According to r2SCAN, Ti2NbNi2 in P4/mbm has an electrons per atom (filled shells, Ti 3d) of 2.9, a band centre from the Fermi level (filled shells, Ti 3d) of -2.02 eV, an electrons per atom (filled shells, Nb 4d) of 4.4, a band centre from the Fermi level (filled shells, Nb 4d) of -1.87 eV, an electrons per atom (filled shells, Ni 3d) of 8.8 and a band centre from the Fermi level (filled shells, Ni 3d) of -2.51 eV.

According to r2SCAN, CaAu3Ga4 in P4/mmm has a permittivity at 633 nm (ε1) of -10 and a permittivity at 633 nm (ε2) of 14.

At the r2SCAN+rVV10 with HSE06 band edges level, SnSe (100) (Pnma) covered by rhombohedral MoS2 (0001) shows a valence offset (film less substrate) of -0.70 eV and a conduction offset (film less substrate) of -0.27 eV.

According to HSE06+SOC, mobile electrons in Rb2(OH)Br in P21/m has a Seebeck coefficient at 900 K (doping 1e+18 per cm³) of -518 μV/K, a Seebeck coefficient at 900 K (doping 1e+19 per cm³) of -322 μV/K and a Seebeck coefficient at 900 K (doping 1e+20 per cm³) of -143 μV/K.

At the r2SCAN+rVV10 level, Y4GeSbTe2 in P2/m shows a states at the Fermi level per eV per atom of its element (Te 5p) of 0.056.

When Ru2Si3 (Pbcn) is measured, the thermal conductivity is 2 W/(m K) (300 K). According to Boltzmann equation in PBEsol, orthorhombic ruthenium sesquisilicide (temperature: 300) has a mean lattice thermal conductivity at 300 K by the Boltzmann equation in PBEsol of 3.38 W/(m K), a lattice thermal conductivity in its worst direction at 300 K by the Boltzmann equation in PBEsol of 2.80 W/(m K), a ratio of the best direction's lattice thermal conductivity to the worst's at 300 K by the Boltzmann equation in PBEsol of 1.51, a mean width of the phonons, as a share of their frequency, at 300 K by the Boltzmann equation in PBEsol of 2.36 % and a share of the lattice thermal conductivity that is tunnelling between modes at 300 K by the Boltzmann equation in PBEsol of 17.33 %.

At the r2SCAN level, KIn4S5Cl in P21/m shows a band centre from the valence band top (filled shells, S 3p) of -2.19 eV, an electrons per atom (filled shells, Cl 3p) of 5.6 and a band centre from the valence band top (filled shells, Cl 3p) of -2.83 eV.

According to HSE06, La3BiO7 in Cmcm has an electronic permittivity of 4.26, a refractive index of 2.06, a birefringence of 0.032, a reflectance below the gap of 0.121 and an electronic polarisability of 21.5 Å³ per formula unit.

At the r2SCAN level, V7W6 in R-3m shows a plasma frequency of 2.78 eV, a rms Fermi velocity of 2.58 ×10⁵ m/s, a resistivity times mean free path of 18.0 ×10⁻¹⁶ Ω m², a lowest plasma frequency of 2.49 eV, a highest plasma frequency of 2.91 eV and a resistivity times mean free path along best axis of 15.8 ×10⁻¹⁶ Ω m².

According to r2SCAN, Y2ZrPt9 in P4/mmm has a nearest neighbours (Pt–Pt) of 2.82 Å, a nearest neighbours (Zr–Pt) of 2.82 Å and a nearest neighbours (Y–Pt) of 2.88 Å.

According to r2SCAN+rVV10, SrScSb in P4/nmm has an electrons per atom (filled shells, Sc 3d) of 2.0, a band centre from the Fermi level (filled shells, Sc 3d) of -1.64 eV, an electrons per atom (filled shells, Sb 5s) of 1.7, a band centre from the Fermi level (filled shells, Sb 5s) of -9.96 eV, an electrons per atom (filled shells, Sb 5p) of 4.5 and a band centre from the Fermi level (filled shells, Sb 5p) of -3.16 eV.

According to PBEsol, Mg6SeTe5 in R3 (+3% biaxial strain in the (10-10) plane) has a lowest optical phonon at the zone centre (negative if imaginary) of 39.48 cm⁻¹.

According to HSE06+SOC, BaIr4S8 in C2/m has a undoped conductivity over relaxation time (best conducting, 900 K) of 0.00039 ×10¹⁸ per Ω m s, a undoped conductivity over relaxation time (second, 900 K) of 0.00038 ×10¹⁸ per Ω m s and a undoped conductivity over relaxation time (third, 900 K) of 0.00019 ×10¹⁸ per Ω m s.

According to r2SCAN, the lanthanum–vacancy pair moving on the hafnium sublattice in monoclinic hafnium oxide (-5 charge state) has a migration barrier (along [0 0 1]) of 3.04 eV, a top of the highest hop in which the guest moves of 2.70 eV, a upper bound on the migration barrier (within the (1 0 0) plane) of 3.71 eV and a upper bound on the migration barrier (in all three dimensions) of 4.52 eV.

According to r2SCAN+SOC, YbZn2Sb2 in P-3m1 (remark: The undoped crystal's own electrons and holes change the coefficient by 10 μV/K or more up to 10²¹ per cm³ at 300 K, up to 10²¹ at 600 K and up to 10²¹ at 900 K, and the second set's often at heavier doping and lower temperature too. Those values, of which some even have their sign reversed, hang on the overlap, and on giving electrons and holes the same relaxation time. r2SCAN can close a real gap) has a undoped carriers of each sign (300 K) of 7e+20 per cm³, a undoped carriers of each sign (600 K) of 1.1e+21 per cm³ and a undoped carriers of each sign (900 K) of 1.6e+21 per cm³.

Measurements on PdGe (Pnma) find a volume of 15.75 Å³/atom (diffraction). According to rev-vdW-DF2, MnP-type palladium monogermanide in Pnma has a volume of 16.3 Å³ per atom.

According to r2SCAN, NaTiO(PO4) in P21/c (for T = 300 K) has a median free path (heat carriers) of 3.6 nm, a median speed (heat carriers) of 3.3 km/s and a median lifetime (heat carriers) of 1.1 ps.

At the r2SCAN shifted to the HSE06 gap level, AgZrGe2O7 in C2 shows a refractive index at 589 nm (at 29° from c) of 2.19, a refractive index at 589 nm (along b) of 2.80 and a refractive index at 589 nm (at 43° from a) of 2.82.

At the r2SCAN level, Ag11Sb in C2/m shows a formation energy of 0.03 eV per atom.

According to r2SCAN, Au7Ni2 in P-31m has a lattice constant a of 4.960 Å, a lattice constant c of 6.797 Å, a density of 17.16 g/cm³ and a mean distance to the nearest neighbour of 2.724 Å.

At the HSE06 level, BaCu2P4 in Fddd shows a lowest optical phonon at the zone centre (negative if imaginary) of 24.79 cm⁻¹.

According to r2SCAN, ScCo3Si2 in P6/mmm has a reflectance (450 nm) of 47 %, a reflectance (550 nm) of 46 %, a reflectance (633 nm) of 49 % and a reflectance (650 nm) of 51 %.

At the r2SCAN+rVV10 with dielectric-dependent hybrid r2SCAN band edges level, cubic SiGe (110) covered by tetragonal CuGaSe2 (110) (remark: not checked against measurements) shows a valence offset (film less substrate) of -0.64 eV.

According to r2SCAN, CaLaAlSiO6 in F-43m has a shear modulus of 148 GPa and a Young's modulus of 363 GPa.